Computed values

* Cr3Fe5 (Cmmm), +1% biaxial strain in the (001) plane: mBEEF (remark: doubtful) calculated VBM–CBM gap 0.0 eV
* HfPtSi (F-43m): PBE0 calculated VBM–CBM gap 2.5 eV
* SnCs2O2 (No. 2), cell parameters taken from Cs2PbO2: SCAN+rVV10 calculated VBM–CBM gap 1.7 eV
* Sn6Mg3Y (No. 11): r2SCAN meta-GGA calculated VBM–CBM gap 0.0 eV
* Cu3Au-type MgPt3: HISS calculated VBM–CBM gap 0.0 eV
* Ga5IrZr (No. 123): r2SCAN+SOC calculated VBM–CBM gap 0.0 eV
* Ba2MoF8 (C2/m): HSE06 hybrid DFT calculated VBM–CBM gap 2.2 eV
* Co2K4Rb2O5 (No. 136): HSE06 hybrid DFT calculated VBM–CBM gap 2.9 eV
* BaLaNO (R3m): HSE06 hybrid DFT calculated VBM–CBM gap 1.9 eV
* SmKP4O12 (No. 15): HSE06 hybrid DFT (remark: 4f levels left out) calculated VBM–CBM gap 7.5 eV
* Fe15Ge8O36 (P-1): HSE06 hybrid DFT calculated VBM–CBM gap 1.4 eV
* IrLaSb2 (No. 65): r2SCAN+rVV10 calculated VBM–CBM gap 0.0 eV
* InBa11Sb2As7 (No. 45): HSE06 hybrid DFT calculated VBM–CBM gap 1.4 eV
* scandium tantalate (ScTaO4) (No. 109), cell parameters taken from IrTaO4: SCAN0 calculated VBM–CBM gap 5.9 eV
* Ga2Mn7O6 (No. 12): PBEsol+DMFT calculated VBM–CBM gap 0.0 eV
* π-SnS (P213): HSE06 hybrid DFT calculated VBM–CBM gap 1.9 eV; vs lab value: SnS (cubic, P213): optical gap = 1.57 eV (film, In-doped, chemical bath deposited)
* cubic perovskite silver niobate: HSE06 hybrid DFT calculated VBM–CBM gap 2.7 eV; vs lab value: AgNbO3 (phase not stated): band gap = 2.9 eV
* D019 Fe3Ge, (10-10) surface plane, 8.8 Å thick film: PBEsol+DMFT calculated VBM–CBM gap 0.0 eV
* Hg3Tl2S4 (No. 15): r2SCAN+rVV10 calculated VBM–CBM gap 1.8 eV; vs lab value: optical gap = 2.05 eV (at an unstated temperature)
* Re7V2 (No. 164), -0.8% (0001) biaxial strain: HSE06 hybrid DFT calculated VBM–CBM gap 0.0 eV
* VPaCeO6 (No. 163): HSE06 hybrid DFT calculated VBM–CBM gap 1.6 eV
* La23GdO32Cl8 (P4mm): HSE06 hybrid DFT calculated VBM–CBM gap 3.9 eV
* aluminum phosphate (AlPO4) (No. 1): HSE06 hybrid DFT calculated VBM–CBM gap 6.3 eV; vs lab value: AlPO4 (phase not stated): optical gap = 8.1 eV
* rhodium vanadate (RhVO4) (No. 13): HSE06 hybrid DFT calculated VBM–CBM gap 0.7 eV
* tetragonal SiS2 (I-42d): DD-RSH-CAM calculated VBM–CBM gap 4.9 eV
* Ba2OSe (No. 31): r2SCAN+rVV10 calculated VBM–CBM gap 2.3 eV
* palladium aluminate (PdAl2O4) (No. 14): r2SCAN+rVV10 calculated VBM–CBM gap 0.0 eV
* InGeF7 (No. 4): r2SCAN meta-GGA calculated VBM–CBM gap 4.3 eV
* GaZn2Ir4Mg (No. 123): HSE06 hybrid DFT calculated VBM–CBM gap 0.0 eV
* Al3WTi2 (No. 164): DFT (PBEsol) calculated VBM–CBM gap 0.0 eV
* HfCoZn (Cmcm): PBEsol+DMFT calculated VBM–CBM gap 0.0 eV
* ZnNb2C (No. 194), +2% (10-10) biaxial strain: HSE06 hybrid DFT calculated VBM–CBM gap 0.0 eV